r2SCAN predicts that N₃Y₄ (11-20) [R-3m, No. 166] (8.6 Å thick film) has a mean NN distance of 2.265 Å, a film thickness measured between the outermost atomic centers of 7.287 Å and a closest atom–atom distance of 2.115 Å.

r2SCAN predicts that Ca₄O₂Si [Amm2, No. 38] has an average volume per atom of 18.9 Å3/atom.

r2SCAN predicts that Al₂LaZn [Pnma, No. 62] has a reflectivity at 450 nm of 56 %, a reflectivity at 550 nm of 55 %, a reflectivity at 633 nm of 52 % and a reflectivity at 650 nm of 52 %.

r2SCAN predicts that BaGe₃Rh [I4mm, No. 107] has a dω/dP of the highest-frequency phonon of 5.3 cm-1/GPa, a Grueneisen coefficient of the highest-lying vibrational mode of 2.12, a min. Grüneisen γ (modes ≥ 50 cm-1) of 1.2 and a bulk modulus B of 85 GPa.

HSE06 predicts that K₂PtS₁₅ [Cc, No. 9] has a theoretical min. direct gap of 2.72 eV, a theoretical band gap in the presence of spin-orbit coupling of 2.66 eV and a theoretical smallest direct gap including spin–orbit coupling (SOC) of 2.72 eV.

HSEsol gives hexagonal InNi₃ ([0001] axis strained uniaxially by -2.4%) a total magnetic moment per atom of 0.41 μB/atom.

r2SCAN+rVV10 gives K₂PtSe₂ [Immm, No. 71] a mean atoms-in-molecules (AIM) basin volume for K of 21.0 Å³, a mean atoms-in-molecules (AIM) basin volume for Pt of 25.8 Å³ and a mean atoms-in-molecules (AIM) basin volume for Se of 32.1 Å³.

r2SCAN+rVV10 predicts that the 119Sn Mössbauer parameters of O₇P₂Sn₂ [C2/c, No. 15] has a Sn IS vs. CaSnO₃ or SnO₂ of 3.05 mm/s, a tin quadrupole splitting Δ of 1.81 mm/s, a Vzz(Sn) of -21.7 ×10²¹ V/m² and a Sn quadrupolar asymmetry parameter ηQ of 0.18.

HISS gives GdVO4 [P4/nbm] (-3% uniaxial strain along [110], other dimensions held) a largest local magnetic moment (spin contribution) of 6.945 Bohr magnetons, an energy relative to the unstrained structure of 7.853 meV atom⁻¹ and a uniaxial tensile stress (negative in compression) of -7.211 GPa.

r2SCAN with HSE06 band edges gives a missing O atom (V_{O}) in O₆PdSr₃Zn [R-3c, No. 167] a zero-phonon line (ZPL) for electron capture at q = +1 of 2.08 eV, a lattice relaxation energy for electron capture by the +1 charge state of 0.88 eV, an average phonon energy ⟨ħω⟩ for electron trapping at a defect of charge +1 of 46 meV, a lower limit on the Huang–Rhys factor for electron capture by a center of charge +1 of 19.2, a classical ΔEb for nonradiative electron capture at charge +1 of 0.41 eV and a luminescence band maximum for radiative capture of an electron by the defect with charge +1 of 1.20 eV.

r2SCAN+rVV10 predicts that HoSI [Pmmn] has a hole DOS effective mass of 1.9 mₑ, a Nv at 300 K of 6.6e+19 cm⁻³ and a splitting of the top two valence bands of 0.00 eV.

As measured, PtBi2 (Pa-3) has a volume of 25.09 Å³/atom (diffraction). N12 predicts that pyrite-type PtBi2 [Pa-3] has an average volume per atom of 25.6 Å3/atom.